Compound & Symmetry & System & Functional & Remark & Result & experimental value \\
\hline
TiGa$_2$Al$_3$ & P$\bar{4}$m2, no. 115 & - & r2SCAN & - & energy of formation -0.24 eV per atom & - \\
γ-Ti$_3$O$_5$ & C2/c, no. 15 & - & PBEsol & - & volume 10.5 Å³ per atom & volume 10.68 Å³/atom (300 K, diffraction) \\
Ca$_4$Zn$_2$N$_2$AsP & Pm, no. 6 & lattice parameters set to Sr$_4$Zn$_2$N$_2$AsP values & HSE06 & - & mean distance to the nearest neighbour 2.260 Å; mean distance from the Ca site to its first shell of neighbours 2.570 Å & - \\
Hg$_3$ZrS$_2$Cl$_6$ & P$\bar{3}$m1, no. 164 & - & r2SCAN+rVV10 & - & quadrupole coupling size (S) 13.1 MHz; highest NQR line (S) 6.56 MHz; field gradient Vzz (Cl) 6.58 ×10²¹ V/m²; field gradient's asymmetry (Cl) 0.38; quadrupole coupling size (Cl) 13.0 MHz; highest NQR line (Cl) 6.66 MHz & - \\
Sc$_2$ZrAlC & P4/mmm, no. 123 & - & GAM & - & volume 17.9 Å³ per atom & - \\
CsRbNbF$_6$ & P$\bar{3}$1c, no. 163 & - & r2SCAN shifted to the HSE06 gap & - & theoretical onset above band gap 2.90 eV; onset of direct absorption at 10 per μm 8.15 eV; direct absorption at 589 nm 0.00 per μm; efficiency of an ideal solar cell 0.5 μm thick by direct absorption 0.4 % & - \\
a-Si$_{0.4}$N$_{0.4}$O$_{0.2}$ & - & Br on the N site (Br$_{N}$), site average, E$_F$ = 0 at the valence band edge, reference phases: solid Br$_2$, N$_2$ molecule & r2SCAN & the same calculation in HSE06 failed its lab check in oxides; a learned potential made the glass; a lower structure may be missing & formation energy (charge +2) 1.57 eV; formation energy (charge +1) 2.38 eV; formation energy (charge 0) 2.59 eV; formation energy (charge -1) 5.47 eV & - \\
Sr$_2$MoO$_5$ & I4mm, no. 107 & - & DD-r2SCANH & - & theoretical band gap 6.20 eV & - \\
Mg$_{14}$InBi & P$\bar{6}$m2, no. 187 & - & r2SCAN & - & theoretical band gap 0.00 eV & - \\
Pd$_4$CuH$_2$ & I4/m, no. 87 & - & r2SCAN & - & net moment 0.00 μB per atom & - \\
Sr$_3$Pd$_4$In$_4$ & Immm, no. 71 & - & r2SCAN & - & bulk modulus 67 GPa & - \\
Fe$_2$Co & P$\bar{3}$m1, no. 164 & - & r2SCAN + SOC & - & orbital moments (spins along c, Co) 0.063 μB; orbital moments (spins along a, Co) 0.063 μB & - \\
Sn$_4$Si$_3$GeSe$_{12}$ & P1, no. 1 & - & LDA & - & mean electron mass 1.14 electron masses & - \\
AgSnMnTe$_3$ & - & (001)-oriented slab, approximately 9 Å thick, indexed in the ordered unit cell, with Se on the outermost Te sites & MS-B86bl & - & largest spin moment on one atom 4.020 μB & - \\
Na3RuO5 & P3121 & - & r2SCAN & - & hole mass (in the ab plane) 22 m_e & - \\
Na$_2$CdSnS$_4$ & I$\bar{4}$, no. 82 & - & r2SCAN+rVV10 & - & energy of formation -0.94 eV per atom & - \\